HSE06 predicts that YVO3 in P63cm has a magnitude of the largest V magnetic moment within atomic spheres of 1.46 Bohr magnetons. When YVO3 (distorted perovskite, below 71 K, Pnma) is measured, the ordered moment is 1.6 μB (for V, neutron scattering).

HSE06 gives ZnNiPdF6 in P-31c, #163 a magnitude of the largest Ni magnetic moment within atomic spheres of 1.74 Bohr magnetons and a magnitude of the largest Pd magnetic moment within atomic spheres of 1.49 Bohr magnetons.

HSE06 predicts that KRhHCl6 in P1, #1 has a magnitude of the largest Rh magnetic moment within atomic spheres of 0.57 Bohr magnetons.

HSE06 predicts that Tutton salt Cs2Cu(SO4)2·6H2O has a magnitude of the largest Cu magnetic moment within atomic spheres of 0.81 Bohr magnetons.

HSE06 gives FeTiV4O12 in C2 a magnitude of the largest Fe magnetic moment within atomic spheres of 3.47 Bohr magnetons and a magnitude of the largest V magnetic moment within atomic spheres of 0.71 Bohr magnetons.

HSE06 predicts that Ni2RhI6 in C2/m, #12 has a magnitude of the largest Ni magnetic moment within atomic spheres of 1.55 Bohr magnetons, a magnitude of the largest Rh magnetic moment within atomic spheres of 0.68 Bohr magnetons and a magnitude of the largest I magnetic moment within atomic spheres of 0.14 Bohr magnetons.

HSE06 predicts that Ca2Nb3O8 in C2/m, #12 has a magnitude of the largest Nb magnetic moment within atomic spheres of 0.41 Bohr magnetons.

HSE06 gives Pb2Cu(PO4)2 in C2/m a magnitude of the largest Cu magnetic moment within atomic spheres of 0.76 Bohr magnetons.